BaAl2O4 (space group P6322) / SCAN / energy of formation: -3.37 eV/atom; vs experiment: BaAl2O4 (P63): formation enthalpy -2326 kJ/mol
Pb2ZrTiO6 (space group R3m), P on Ti's site, in the growth that favours it most / r²SCAN with HSE06 band edges (remark: further charges may be stable) / formation energy with Fermi level in mid gap: 3.08 eV
hexagonal GaInO3 / r2SCAN meta-GGA / strongest infrared line: 381 cm-1 / strongest infrared line's intensity: 1554 km/mol / total infrared intensity: 3221 km/mol / highest polar longitudinal frequency: 667 cm-1
rubidium gold sulfide (RbAuS) (space group Cmcm, orthorhombic) / PBEsol+D3(BJ) / volume: 26.6 Å³/atom; vs experiment: volume 29.63 Å³/atom (diffraction)
silver gold fluoride (AgAuF6) (space group P312, trigonal), at 300 K / r2SCAN meta-GGA / lattice thermal conductivity (a): 1.0 W/(m K) / lattice thermal conductivity (b): 1.0 W/(m K) / lattice thermal conductivity (c): 2.0 W/(m K)
non-crystalline silicon oxynitride (N/(N+O) = 0.25) / r²SCAN+rVV10 (remark: a learned potential made the glass; the cells have voids; this method failed its lab check; its conductivities tend to be low) / Allen-Feldman thermal conductivity (100 K): 0.419 W/(m K) / Allen-Feldman thermal conductivity (150 K): 0.616 W/(m K) / Allen-Feldman thermal conductivity (200 K): 0.759 W/(m K) / Allen-Feldman thermal conductivity (250 K): 0.866 W/(m K) / Allen-Feldman thermal conductivity (400 K): 1.06 W/(m K) / Allen-Feldman thermal conductivity (500 K): 1.13 W/(m K)
cobalt rhodium arsenide (CoRh3As4) (space group Pm, monoclinic) / r2SCAN meta-GGA / resistivity times mean free path along worst axis: 50.2 ×10⁻¹⁶ Ω m² / spin polarisation of current: 18 %
BrInSb2Se4 (space group C2/m, monoclinic) / r²SCAN+rVV10 shifted to the HSE06 gap / refractive index at long wavelengths: 3.38 / electronic permittivity: 11.4 / refractive index at 589 nm: 4.51 / birefringence at long wavelengths: 0.600 / birefringence at 589 nm: 1.444 / onset of direct absorption at 1 per μm: 1.71 eV
Ca8Zn4Ge5Si3O28 (space group P1) / r2SCAN meta-GGA / distance to the next valence band: 0.01 eV
lead titanium tantalum oxide (Pb4Ti2Ta2O13) (space group Imm2, orthorhombic) / r2SCAN meta-GGA / field gradient Vzz (Ti): -2.60 ×10²¹ V/m² / field gradient's asymmetry (Ti): 0.49 / quadrupole coupling size (Ti): 15.6 MHz / highest NQR line (Ti): 3.25 MHz / field gradient Vzz (Ta): 11.2 ×10²¹ V/m² / field gradient's asymmetry (Ta): 0.27
lutetium niobium carbide (Lu6Nb3C8) (space group P-31m, trigonal) / r2SCAN meta-GGA / net moment: 0.05 μB/atom
C6H13Cl2NO5 (space group P2_1, monoclinic) / r²SCAN+rVV10 / hole mass (along b): 45 m_e
Ac4NiRhBr2 (space group P2/m) / r²SCAN+rVV10 / electrons per atom (filled shells, Rh 4d): 8.3 / band centre from the Fermi level (filled shells, Rh 4d): -2.89 eV / electrons per atom (filled shells, Br 4p): 5.3 / band centre from the Fermi level (filled shells, Br 4p): -5.82 eV
Al2BaSe2Te2 (space group Cccm, orthorhombic), conduction electrons / r²SCAN+SOC / highest power factor over relaxation time (with a coefficient of at least 100 microvolt per K, 300 K): 2.7 ×10¹⁰ W/(m K² s) / highest power factor over relaxation time (with a coefficient of at least 100 microvolt per K, 600 K): 8.0 ×10¹⁰ W/(m K² s) / highest power factor over relaxation time (with a coefficient of at least 100 microvolt per K, 900 K): 22 ×10¹⁰ W/(m K² s)
γ-CuI / DD-RSH-CAM with spin-orbit coupling / calculated excess of the least direct gap over the band gap by DD-RSH-CAM: 0.00 eV
CaMg2Al intermetallic (space group Cmcm, orthorhombic) / r2SCAN meta-GGA / calculated band gap: 0.00 eV
strontium palladium titanium oxide (Sr2PdTiO6) (space group Fm-3m, cubic) / r2SCAN meta-GGA / energy of formation: -2.53 eV/atom
Ga3In3PSb5 (space group Pmm2, orthorhombic) / HSE06 hybrid DFT / density of states within about 0.4 eV of the Fermi level: 0.333 states/eV per atom
AlBaFO4Sr2 (space group I4/mcm, tetragonal), substitutional silicon impurity at the aluminum site (SiAl), in the growth that favours it most / r²SCAN with HSE06 band edges (remark: further charges may be stable) / formation energy with Fermi level in mid gap: -0.46 eV
C11H13Br2N3Ni (space group P-1) / r²SCAN+rVV10 / energy above hull: 192 meV/atom / cohesive energy: 4.70 eV/atom / density: 2.16 g/cm³
sodium copper titanium telluride (Na2Cu2TiTe4) (space group C2/m, monoclinic) / r²SCAN+rVV10 / net moment: 0.00 μB/atom
CsHO (space group Cmc2_1, orthorhombic) / r2SCAN meta-GGA / energy of formation: -1.41 eV/atom; vs experiment: CsHO (Cmcm): formation enthalpy -406.7 kJ/mol, or -1.405 eV/atom (298 K)
Hf2MoCo intermetallic (space group P4/mmm, tetragonal) / r2SCAN meta-GGA (remark: metallic, and in good metals electrons carry most of the heat) / bulk over shear modulus: 2.35 / longitudinal sound speed: 4.42 km/s / transverse sound speed: 2.30 km/s / mean sound speed: 2.57 km/s / Debye temperature: 298 K / minimum lattice thermal conductivity: 0.76 W/(m K)
AlSbTeZn (space group R3m, rhombohedral), +2% uniaxial strain along [1-100], other dimensions held / GGA-PBEsol / lowest optical phonon at the zone centre (negative if imaginary): 44.52 cm⁻¹
lanthanum iridium silicide (La2IrSi3) (space group Fmmm, orthorhombic) / r2SCAN meta-GGA / elastic constant (C11): 228 GPa / elastic constant (C12): 44.2 GPa / elastic constant (C13): 73.4 GPa / elastic constant (C22): 157 GPa / elastic constant (C23): 50.7 GPa / elastic constant (C33): 227 GPa
Fe2Al intermetallic (space group P-3m1, trigonal) / PET-OMat-S (machine-learned potential) / lowest optical phonon at the zone centre (negative if imaginary): 182.4 cm⁻¹
MgO3Sb (space group R-3, rhombohedral) / GGA-PBEsol / calculated band gap: 1.78 eV
Sr2ZnAs2 (space group Cmc21) / r²SCAN+rVV10 / energy of formation: -1.15 eV/atom
Br6Cs2NaSb (space group Fm-3m, cubic) / r²SCAN+rVV10 / field gradient Vzz (Cs): 0.00 ×10²¹ V/m² / field gradient Vzz (Na): 0.00 ×10²¹ V/m² / field gradient Vzz (Sb): 0.00 ×10²¹ V/m² / field gradient Vzz (Br): 23.4 ×10²¹ V/m² / field gradient's asymmetry (Br): 0.00 / quadrupole coupling size (Br): 175 MHz
bismuth iridium oxide (Bi6IrO12) (space group R-3, rhombohedral) / r2SCAN meta-GGA (remark: the magnetic order is undecided) / net moment: 0.00 μB/atom
Be2SeTe (space group I-42d, tetragonal), +0.75% biaxial strain in the (100) plane / vdW-DF-cx / energy relative to the unstrained cell: 0.780 meV/atom / mean in-plane stress, positive in tension: 0.853 GPa
RhPt2NiAl4 intermetallic (space group Cmmm, orthorhombic) / GGA-PBEsol / energy of formation: -0.89 eV/atom